DFT (PBEsol) run on ZrPt6Cu (P4/mmm) (remark: without LO-TO splitting) finished: highest Γ-point phonon frequency = 208 cm⁻¹
DFT (PBEsol) run on magnesium silicide (Fm3̄m) (remark: without LO-TO splitting) finished: highest Γ-point phonon frequency = 282 cm⁻¹ [lab value: highest zone-centre phonon 266.9 cm⁻¹ (300 K, infrared-active TO mode)]
PET-OMat-S (machine-learned potential) run on Cs₄BeSb₂ (R3̄m) (remark: without LO-TO splitting) finished: highest Γ-point phonon frequency = 675 cm⁻¹
DFT (r2SCAN) run on YZr₂Rh₃ (P4/mmm) (remark: without LO-TO splitting) finished: highest Γ-point phonon frequency = 207 cm⁻¹
DFT (r2SCAN) run on Na3NbS2Se2 (Fmm2) (remark: without LO-TO splitting) finished: highest Γ-point phonon frequency = 435 cm⁻¹
LC-ωPBE+SOC run on indium(III) oxide (P6₃/mmc), at 4 GPa (remark: without LO-TO splitting) finished: highest Γ-point phonon frequency = 664 cm⁻¹ [lab value: In2O3 (cubic bixbyite, Ia-3) at ambient pressure: highest zone-centre phonon 628 cm⁻¹ (powder, 300 K, Raman scattering)]
MACE-MPA-0 (machine-learned potential) run on Sc₂TiRh₃ (P4/mmm) (remark: without LO-TO splitting) finished: highest Γ-point phonon frequency = 247 cm⁻¹
rev-vdW-DF2 run on ilmenite-type magnesium titanate (remark: without LO-TO splitting) finished: highest Γ-point phonon frequency = 697 cm⁻¹ [lab value: highest zone-centre phonon 714 cm⁻¹ (powder, 293 K, Raman spectroscopy)]
DFT (r2SCAN) run on FrSr₂Ta₃O₁₀ (P4/mmm) (remark: has imaginary modes; without LO-TO splitting) finished: highest Γ-point phonon frequency = 940 cm⁻¹
HISS run on V₂Ir₃ (I4/mmm) (remark: without LO-TO splitting) finished: highest Γ-point phonon frequency = 331 cm⁻¹
DFT (PBEsol) run on K2NaCuF6 (Fm-3m) (remark: without LO-TO splitting) finished: highest Γ-point phonon frequency = 507 cm⁻¹
DFT (PBEsol) run on SrCa3Cu (Pm-3m) (remark: without LO-TO splitting) finished: highest Γ-point phonon frequency = 204 cm⁻¹
r²SCAN+rVV10 run on Tl₂Pb₂S₃ (C2/m), -1% biaxial strain in the (001) plane (remark: without LO-TO splitting) finished: highest Γ-point phonon frequency = 253 cm⁻¹
rVV10 run on PbSnS₂ (P6₃mc) (remark: doubtful: it relaxed to a cell whose proportions differ from the given one's by over 8%; without LO-TO splitting) finished: highest Γ-point phonon frequency = 272 cm⁻¹
r²SCAN+rVV10 run on C₄H₁₃NO₆P₂Zn (P1̄) (remark: without LO-TO splitting) finished: highest Γ-point phonon frequency = 3374 cm⁻¹
r²SCAN+U run on CrVO4-type titanium(III) phosphate (remark: without LO-TO splitting) finished: highest Γ-point phonon frequency = 1137 cm⁻¹ [lab value: highest zone-centre phonon 1138 cm⁻¹ (single crystal, 295 K, Raman scattering)]
PET-MAD-S 1.6 (machine-learned potential) run on SnCd₂STe₂ (Imm2) (remark: without LO-TO splitting) finished: highest Γ-point phonon frequency = 177 cm⁻¹
DFT (r2SCAN) run on BaVO₂(PO₄) (P2₁/c) (remark: without LO-TO splitting) finished: highest Γ-point phonon frequency = 1123 cm⁻¹
r²SCAN+U run on BaMo3(BO3)4 (C2) (remark: without LO-TO splitting) finished: highest Γ-point phonon frequency = 1378 cm⁻¹
DFT (r2SCAN) run on BiInO₂ (P6₃/mmc) (remark: has imaginary modes; without LO-TO splitting) finished: highest Γ-point phonon frequency = 531 cm⁻¹
SevenNet-0 (machine-learned potential) run on RuNi₃Co₃Al (R3m) (remark: without LO-TO splitting) finished: highest Γ-point phonon frequency = 318 cm⁻¹
DFT (r2SCAN) run on GdTaO4 (Cmc21) (remark: has imaginary modes; without LO-TO splitting) finished: highest Γ-point phonon frequency = 868 cm⁻¹
PET-OMAD-S (machine-learned potential) run on Au₂AgCu₂Ga₂ (C2/m) (remark: without LO-TO splitting) finished: highest Γ-point phonon frequency = 187 cm⁻¹
PET-MAD-S 1.6 (machine-learned potential) run on Ga₇P₆As (R3m) (remark: without LO-TO splitting) finished: highest Γ-point phonon frequency = 382 cm⁻¹
DFT (r2SCAN) run on barium triselenide (Pc) (remark: doubtful: it relaxed to a cell whose proportions differ from the given one's by over 8%; without LO-TO splitting) finished: highest Γ-point phonon frequency = 258 cm⁻¹
Stillinger-Weber (force field) run on ordered CdS₀.₂₅Se₀.₅Te₀.₂₅ (P4̄m2) (remark: without LO-TO splitting) finished: highest Γ-point phonon frequency = 364 cm⁻¹
SevenNet-l3i5 (machine-learned potential) run on Nb₃WO₈ (Pm3̄m), +2.4% uniaxial strain along [111], other dimensions held (remark: without LO-TO splitting) finished: highest Γ-point phonon frequency = 542 cm⁻¹
SevenNet-0 (machine-learned potential) run on YAg₃Sb₂ (P3̄m1) (remark: without LO-TO splitting) finished: highest Γ-point phonon frequency = 126 cm⁻¹
PET-MAD-S 1.6+D3(BJ) (machine-learned potential) run on H₄NI (P4/nmm) (remark: without LO-TO splitting) finished: highest Γ-point phonon frequency = 3228 cm⁻¹
r²SCAN+rVV10 run on zinc bis(trifluoromethanesulfonyl)imide (P2₁/c) (remark: without LO-TO splitting) finished: highest Γ-point phonon frequency = 1374 cm⁻¹
DFT (r2SCAN) run on YHf2B6 (P6/mmm) (remark: without LO-TO splitting) finished: highest Γ-point phonon frequency = 816 cm⁻¹
r²SCAN+rVV10 run on Rb₃NbS₄ (Pnma) (remark: without LO-TO splitting) finished: highest Γ-point phonon frequency = 460 cm⁻¹